First-principles data

- Na4Nb3O12Sb (R3c, rhombohedral): DFT (r2SCAN) calculated band gap 3.25 eV
- CsFeO2 (I-42d, tetragonal), transition: Néel: r2SCAN+U+rVV10 fit to orders, mean field mean-field Néel temperature by the fit to orders 1377 K
- SmSI (R-3m): DFT (PBE) (remark: 4f moments left out) net moment 0.00 μB/atom
- ordered Cd0.75Zn0.25Cl2 (C2/m, monoclinic), isolated sheet, 2 ML: MACE-MPA-0+D3(BJ) (machine-learned potential) cleavage energy 0.21 J/m2
- Ge7Pb (P3m1, trigonal): GFN1-xTB (tight binding) volume 26.2 Å³/atom
- GaP, under an applied pressure of 1 GPa: RPBE mean electron mass 0.10 m_e; vs experiment: GaP (F-43m) at ambient pressure: electron mass = 0.34 m_e (minimum on [100] axis, liquid-helium temperature)
- K4N3P (R3, rhombohedral), start: r²SCAN: G₀W₀@r2SCAN least direct gap by G0W0 from r2SCAN 2.85 eV, excess of the least direct gap over the band gap by G0W0 from r2SCAN 0.16 eV
- B1 MgTe: GW (G₀W₀@PBE) calculated band gap 1.25 eV; vs experiment: MgTe (F-43m): band gap = 3.5 eV (quoted in the Experimental column of Table 1)
- hcp Zn (P63/mmc, hexagonal), biaxially strained by +1.5% in the (11-20) plane: DFT (r2SCAN) electron-phonon coupling constant λ 0.849, electrons' mean free path at 300 K 9.169 nm; vs experiment: unstrained Zn (P63/mmc): electron–phonon coupling constant = 0.38 (by McMillan's formula, from Tc and Debye temperature, mu* = 0.1)
- HfSe4Sn (P2/m, monoclinic): PBE+D3(BJ) mean spacing of the layers 6.018 Å
- NaHF2 (R-3m), at 2 GPa: DFT (LDA) lowest optical phonon at the zone centre (negative if imaginary) 184.2 cm⁻¹
- WPo3O9 (P63): r2SCAN+rVV10 static permittivity 103.0
- SrSn (Cmcm): r2SCAN+rVV10 volume 34.3 Å³/atom; vs experiment: volume = 33.92 Å³/atom (diffraction)
- L12 Rh3Ti: DFT (r2SCAN) density of states within about 0.2 eV of the Fermi level 0.817 states/eV per atom, mean Fermi velocity 4.423 10⁵ m/s
- Ni3P10Si7 (Pmm2, orthorhombic): a learned potential, quasi-harmonic to first order, on a structure that the potential relaxed and DFT didn't mean linear thermal expansion at 300 K by a learned potential 3.6 10⁻⁶/K, mean linear thermal expansion from 300 to 1000 K by a learned potential 4.7 10⁻⁶/K, mean Grüneisen parameter at 300 K by a learned potential 0.62, thermal pressure coefficient at 300 K by a learned potential 1.21 MPa/K, thermal expansion along a at 300 K by a learned potential 2.3 10⁻⁶/K, thermal expansion along b at 300 K by a learned potential 3.6 10⁻⁶/K
- CsP2Pt4 (Cmmm, orthorhombic): DFT (PBEsol) phonon-limited resistivity at 300 K along the best direction 24.93 μΩ cm, ratio of the highest to the lowest resistivity by direction 8.26, phonon-limited resistivity at 77 K by Ziman's formula 7.31 μΩ cm, rise of the phonon-limited resistivity with temperature at 300 K 0.36 % per K, Drude lifetime of the electrons at 300 K 14.5 fs, plasma energy in PBEsol 2.95 eV